First-principles data

When PbC10N2H8Br2 [C2/m, #12] is calculated with r2SCAN+rVV10, the mean atomic volume is 13.3 Å^3/atom. As measured, it has a volume of 13.91 Å³/atom (293 K, diffraction).
When UTe2Cl [Cmcm] is calculated with r2SCAN+rVV10, the ΔHf is -1.19 eV/atom.